Calculated properties

Within r2SCAN+rVV10, cubic ScPt3(100) on top of trigonal Ce2N2Se(01-11) is found to have a shortest distance across of 2.07 Å and an interface dipole of 0.79 eV.
Ni2V4O9 (Cc, monoclinic) was studied in r2SCAN+U, where its effective density of valence states at 300 K equals 6.7e+20 per cm³, its distance to the next valence band of its spin equals 0.00 eV and its distance to the valence top of the other spin equals 1.41 eV.
amorphous Se45As42Ge13 was studied in r2SCAN+rVV10 (remark: a learned potential made the glass), where its density equals 4.45 g/cm³.
Within r2SCAN meta-GGA, Pb2ScSbO6 (C2/c) is found to have a volume of 13.4 Å³ per atom.
Within r2SCAN meta-GGA, Na2PtC2 (P-3m1) (at 300 K) is found to have a median speed (heat carriers along the worst direction) of 1.2 km/s and a median lifetime (heat carriers along the worst direction) of 17 ps.
Zr4AuC2As (P-6m2) was studied in r2SCAN meta-GGA, where its states at the Fermi level per eV per atom of its element (Zr 4d) equals 0.58, its states at the Fermi level per eV per atom of its element (Au 5d) equals 0.086, its states at the Fermi level per eV per atom of its element (C 2p) equals 0.11, its states at the Fermi level per eV per atom of its element (As 4s) equals 0.002 and its states at the Fermi level per eV per atom of its element (As 4p) equals 0.23.
Within r2SCAN+rVV10, ilmenite-type TlSbO3 (R-3) (at 600 K) is found to have a lattice thermal conductivity (a) of 2.4 W/(m K) and a lattice thermal conductivity (b) of 2.4 W/(m K).
Li9CrN5 (P-1, triclinic) was studied in r2SCAN meta-GGA, where its electron effective mass equals 6.50 electron masses.
Within HSE06 hybrid DFT, a complex of the O vacancy and Si at the Y position (VO–SiY) in cubic yttrium sesquioxide is found to have a binding energy (positive if they attract) (Fermi level at the host's own trapped hole's level) of 0.27 eV, a binding energy (positive if they attract) (Fermi level at mid-gap) of 0.83 eV and a binding energy (positive if they attract) (between neutral defects) of 1.01 eV.
aurivilliusite (Hg2OI) (T/K = 300) was studied in r2SCAN+rVV10, where its lattice thermal conductivity within one 100 nm grain (a) equals 0.95 W/(m K), its lattice thermal conductivity within one 100 nm grain (b) equals 0.75 W/(m K) and its lattice thermal conductivity within one 100 nm grain (c) equals 0.37 W/(m K).
FeCo2PtN (P4/mmm, tetragonal) (pressure: 12 GPa) was studied in DFT-LDA, where its density of states within about 0.2 eV of the Fermi level equals 0.993 states/eV per atom, its spin polarisation near the Fermi level equals -39.62 % and its largest spin moment on one atom equals 2.341 μB.
Within r2SCAN+U, CuNi2IrO6 (R3, rhombohedral) (T/K = 300) (remark: metallic, and in good metals electrons carry most of the heat; the lattice part leaves out scattering by electrons, so may be too high) is found to have a lattice thermal conductivity of 9.2 W/(m K), an isotopically pure lattice thermal conductivity of 9.3 W/(m K), a lattice thermal conductivity in 100 nm grains of 5.6 W/(m K), a lattice thermal diffusivity of 2.9 mm²/s, an isochoric heat capacity of 3.21 MJ/(m³ K) and a heat capacity weighted anharmonic linewidth percent of frequency of 1.6.
Within r2SCAN meta-GGA, Mg3Ga4Ge2 (P-62m) is found to have a reflectance (450 nm) of 69 %, a reflectance (550 nm) of 68 %, a reflectance (633 nm) of 64 % and a reflectance (650 nm) of 63 %.
Within r2SCAN+SOC, p-type conduction in ordered MgSe0.75S0.25 (R3m, rhombohedral) is found to have a Seebeck coefficient at 900 K (doping 1e+18 per cm³) of 739 μV/K, a Seebeck coefficient at 900 K (doping 1e+19 per cm³) of 541 μV/K, a Seebeck coefficient at 900 K (doping 1e+20 per cm³) of 348 μV/K and a Seebeck coefficient at 900 K (doping 1e+21 per cm³) of 186 μV/K.
Within r2SCAN+rVV10, La2YTe4 (I-42d, tetragonal) is found to have a mean Bader basin volume (La) of 23.1 Å³, a mean Bader basin volume (Y) of 17.2 Å³ and a mean Bader basin volume (Te) of 38.4 Å³.
Within r2SCAN+U, AcV3(BO3)4 (R3, rhombohedral) is found to have an electrons per atom (filled shells, Ac 6d) of 1.0, a band centre from the valence band top (filled shells, Ac 6d) of -4.69 eV, an electrons per atom (filled shells, Ac 5f) of 0.4, a band centre from the valence band top (filled shells, Ac 5f) of -4.25 eV, an electrons per atom (filled shells, V 3d) of 3.1 and a band centre from the valence band top (filled shells, V 3d) of -2.19 eV.
Within r2SCAN+SOC, Sc3Bi2Te (P-3m1, trigonal) (remark: doubtful: it includes the strain energy of another functional's geometry) is found to have a formation energy of -0.99 eV per atom.
Within r2SCAN+rVV10, the 119Sn Mössbauer resonance in ditin trioxide (C2/m, monoclinic) is found to have a mean isomer shift against CaSnO3 or SnO2 of 1.50 mm/s.
Within r2SCAN+SOC, Ca2LaAgSe4 (P2/m, monoclinic) (remark: The undoped crystal's own electrons and holes change the coefficient by 10 μV/K or more up to 10¹⁸ per cm³ at 900 K, and the second set's often at heavier doping and lower temperature too. Those values hang on the gap, and on giving electrons and holes the same relaxation time. r2SCAN usually makes a gap too narrow. HSE06 gives these bands a gap of 1.75 eV) is found to have a undoped conductivity over relaxation time (best conducting, 900 K) of 0.0069 ×10¹⁸ per Ω m s, a undoped conductivity over relaxation time (second, 900 K) of 0.0064 ×10¹⁸ per Ω m s and a undoped conductivity over relaxation time (third, 900 K) of 0.00034 ×10¹⁸ per Ω m s.
Within r2SCAN meta-GGA, Cs2Nb4O11 (Imma, orthorhombic) is found to have an electron mass (along c) of 1.7 m_e and an electron mass (along a) of 3.3 m_e.
Within r2SCAN meta-GGA, an O interstitial (O_i) in Cu3Ag (P4/nmm, tetragonal) is found to have a binding energy of one added O atom of 0.53 eV, a volume that one added O atom takes up of 11.3 Å³ and a change of the cell's net moment with one O atom added of 0.00 μB.
cubic diamond (carbon) was studied in r2SCAN meta-GGA, where its bulk modulus equals 451 GPa. In the lab, C (Fd-3m) shows a bulk modulus of 443 GPa (diamond).
Within r2SCAN+SOC, holes in YScO2Te (P21/m) is found to have a Seebeck coefficient at 900 K (doping 1e+18 per cm³) of 645 μV/K, a Seebeck coefficient at 900 K (doping 1e+19 per cm³) of 448 μV/K, a Seebeck coefficient at 900 K (doping 1e+20 per cm³) of 252 μV/K and a Seebeck coefficient at 900 K (doping 1e+21 per cm³) of 74 μV/K.
In vacancy in AgInGeTe4 (I-4) was studied in r2SCAN+rVV10 with HSE06 band edges (remark: further charges may be stable), where its zero phonon line (hole capture at charge -2) equals 0.94 eV, its relaxation energy (hole capture at charge -2) equals 0.39 eV, its mean phonon energy (hole capture at charge -2) equals 6 meV, its lower bound on the Huang Rhys factor (hole capture at charge -2) equals 67.4, its classical barrier to nonradiative capture (hole capture at charge -2) equals 0.19 eV and its emission peak if radiative (hole capture at charge -2) equals 0.55 eV.
YSc2Al3 (P4/mmm, tetragonal) was studied in r2SCAN meta-GGA, where its interband ε2 (0.5 eV) equals 12, its interband ε2 (0.75 eV) equals 16, its interband ε2 (1 eV) equals 23, its interband ε2 (1.25 eV) equals 29, its interband ε2 (1.5 eV) equals 34 and its interband ε2 (2 eV) equals 29.
Within r2SCAN meta-GGA, Pd4Zn3Si (I4/mmm, tetragonal) is found to have a resistivity times mean free path along worst axis of 9.15 ×10⁻¹⁶ Ω m².
tetragonal ZrO2(001) on a cubic SrTiO3(100) substrate was studied in r2SCAN+rVV10 with HSE06 band edges, where its valence offset (film less substrate) equals -1.06 eV and its conduction offset (film less substrate) equals 1.30 eV.
Within r2SCAN meta-GGA, Sc2Zr3Ge4 (P21/c, monoclinic) is found to have a nearest neighbours (Zr–Ge) of 2.69 Å, a nearest neighbours (Ge–Ge) of 2.70 Å and a nearest neighbours (Sc–Ge) of 2.80 Å.
amorphous S51Te32Ge17 was studied in r2SCAN meta-GGA (remark: a learned potential made the glass), where its static dielectric constant equals 12.439.
Electrons in Ca2Ta2O7 (Fd-3m) was studied in r2SCAN+SOC, where its Seebeck coefficient at 300 K (doping 1e+18 per cm³) equals -551 μV/K, its Seebeck coefficient at 300 K (doping 1e+19 per cm³) equals -356 μV/K, its Seebeck coefficient at 300 K (doping 1e+20 per cm³) equals -183 μV/K and its Seebeck coefficient at 300 K (doping 1e+21 per cm³) equals -83 μV/K.
Tm3ZnN (Pnma, orthorhombic) was studied in r2SCAN meta-GGA, where its formation energy equals -1.04 eV per atom.
NaSc6Bi3 (P4mm, tetragonal) was studied in r2SCAN+rVV10, where its volume equals 24.3 Å³ per atom.